DFT results

Measurements on Lu (P63/mmc) find a = 3.503 Å. hexagonal close-packed Lu was studied in PBE0, where its a-axis length equals 3.521 Å and its c-axis length equals 5.671 Å. Within PET-OMAD-S (machine-learned potential), CsCdP (cesium cadmium phosphide) (space group P-6m2, hexagonal) is found to have a K0 of 25 GPa. Measurements on Y2Ni17 (P63/mmc) find a saturation moment per atom of 0.26 μB. Within DFT (r2SCAN), intermetallic Y2Ni17 (space group P63/mmc, hexagonal) is found to have a magnetisation μ0M of 0.45 T and a DOS spin polarization at EF of -67 %. Within r2SCAN+rVV10 with HSE06 band edges, In on Cd's site in MgCd3Te4 (space group I-42m) (site 2b at 0 0 0.5, in the growth that favours it most) (remark: further charges may be stable) is found to have a formation energy (charge +1, Fermi level at VBM) of -0.92 eV and a formation energy (charge -1, Fermi level at VBM) of 2.83 eV. ZrSiSe(001) deposited on Bi12SiO20(100) was studied in r2SCAN+rVV10 with HSE06 band edges (remark: this method failed a lab check: a barrier's change between two metals on one substrate), where its Schottky barrier to the valence band equals 2.36 eV. Zn2(TeO3)F2 (space group Pnma, orthorhombic) was studied in r2SCAN shifted to the HSE06 gap, where its zero-frequency electronic refractive index equals 1.87, its electronic dielectric constant equals 3.50, its refractive index at 589 nm equals 1.91, its long-wavelength refractive-index anisotropy equals 0.086, its Δn(589 nm) equals 0.094 and its Abbe number Vd equals 35. Within r2SCAN+rVV10, amorphous C61H26Si13 at 2.072 g/cm³ (remark: a learned potential made the glass) is found to have a modulus of elasticity in tension of 147.344 GPa, an average CN of 3.399, a bond length (mean) of 1.644 Å, a ΔEf of 0.284 eV atom⁻¹ and a scalar pressure of 2.447 GPa. intermetallic YZrSn (space group P4/nmm, tetragonal) was studied in DFT (r2SCAN), where its magnetic moment equals 0.05 μB/atom. Ba2ScPd7P3 (barium scandium palladium phosphide) (space group I-4m2, tetragonal) was studied in DFT (r2SCAN), where its imaginary part of the interband dielectric function at 0.5 eV equals 63, its imaginary part of the interband dielectric function at 0.75 eV equals 25, its imaginary part of the interband dielectric function at 1 eV equals 20, its imaginary part of the interband dielectric function at 1.25 eV equals 15, its imaginary part of the interband dielectric function at 1.5 eV equals 16 and its imaginary part of the interband dielectric function at 2 eV equals 14. intermetallic BaCdAu2Zn (space group F222, orthorhombic) was studied in r2SCAN+SOC, where its average volume per atom equals 24.2 Å³/atom. Within DFT (r2SCAN), the (310) surface of V2Mn5Co2Ga3 (space group Immm) is found to have an E_surf of 1.95 J/m2. Hg4CdSe5 (mercury cadmium selenide) (space group I-4m2, tetragonal) was studied in r2SCAN+rVV10, where its avg. Bader vol. (Hg) equals 27.3 Å³, its avg. Bader vol. (Cd) equals 22.3 Å³ and its avg. Bader vol. (Se) equals 31.5 Å³. Holes in SnGeTe2 (space group Pm, monoclinic) was studied in HSE06 + SOC, where its Seebeck coefficient (1e+19 cm⁻³ doping, 300 K) equals 107 μV/K and its Seebeck coefficient (1e+20 cm⁻³ doping, 300 K) equals 95 μV/K. Within DFT (r2SCAN), MgAl2SiAs4 (space group I-4, tetragonal) (temperature: 300) is found to have a maximum directional lattice thermal conductivity at room temperature from the Boltzmann transport equation with r2SCAN of 37.06 W/mK, a mean κ_lat at room temperature with no phonon–isotope scattering (r2SCAN phonon BTE) of 35.72 W/mK, a four-phonon scattering fraction for heat-carrying modes at room temperature from the Boltzmann transport equation with r2SCAN of 10.8 %, a Λ at κ_cum/κL = 0.5 (r2SCAN phonon BTE, 300 K) of 327.8 nm, a r2SCAN-BTE κl ∥ a at room temperature of 37.06 W/mK and a lattice contribution to the thermal conductivity along b at room temperature (Boltzmann transport, r2SCAN meta-GGA) of 37.06 W/mK. Within r2SCAN with HSE06 band edges, the point defect F_O in ZnAlON (space group Pmc21, orthorhombic) (in equilibrium with the phases into which the crystal would decompose) is found to have a formation energy (charge 0, Fermi level at VBM) of 2.16 eV and a formation energy (charge -1, Fermi level at VBM) of 6.29 eV. a NiAl(110)/YCu5(10-10) stack was studied in r2SCAN+rVV10, where its work of interfacial separation equals 2.79 J/m2, its shortest distance across the interface equals 2.39 Å and its Φ(NiAl) − Φ(YCu5) equals 1.51 eV.